## Ga2Si9O20 (I-4)
r²SCAN results
density: 2.48 g/cm³
energy above competing phases: 82 meV/atom
cohesive energy: 6.15 eV/atom

## lithium oxide Li$_{2}$O (Fm$\bar{3}$m), under biaxial strain of -2% in the (001) plane
GGA-PBE results
mean electron mass: 0.56 m_e

## lithium scandium oxide Li$_{2}$Sc$_{3}$O$_{5}$ (C2/m), wavelength: 633, thickness: 200
PBEsol, from the optical spectrum results
plasma energy of the free electrons: 3.30 eV

## L21 NdAu2In
r²SCAN+rVV10 results
remark: 4f moments left out
net moment: 0.00 μB/atom

## half-Heusler TiNiSn (F$\bar{4}$3m)
GGA-PBEsol results
lattice constant a: 5.868 Å
density: 7.404 g/cm³
mean distance to the nearest neighbour: 2.541 Å
mean distance from Ti to its 4 nearest neighbours: 2.541 Å
experiment: a = 5.935 Å (X-ray powder diffraction), density = 7.14 g/cm³ (AgAsMg type, powder, X-ray density)

## A15 Ta$_{3}$Sb
r²SCAN+rVV10 results
energy of formation: -0.19 eV/atom

## Na2TiSe3 (C2/c)
r²SCAN+rVV10 results
volume: 24.5 Å³/atom

## hexagonal ScRuSi
r²SCAN+rVV10 results
density: 6.32 g/cm³
cohesive energy: 6.22 eV/atom
states at Fermi level: 0.21 per eV per atom

## vanadium rhenium chloride VReCl$_{6}$ (P31m)
r²SCAN+rVV10 results
density: 3.94 g/cm³
energy above competing phases: 26 meV/atom
cohesive energy: 3.88 eV/atom

## intermetallic AcIrIn$_{5}$ (P4/mmm)
r²SCAN results
net moment: 0.00 μB/atom

## LiLaGeS$_{4}$ (P2$_{1}$)
r²SCAN results
net moment: 0.00 μB/atom

## B11 ZrAg (P4/nmm), +3.6% uniaxial deformation along [110]
GGA-PBEsol results
phonon-limited resistivity at 300 K: 16.6 μΩ cm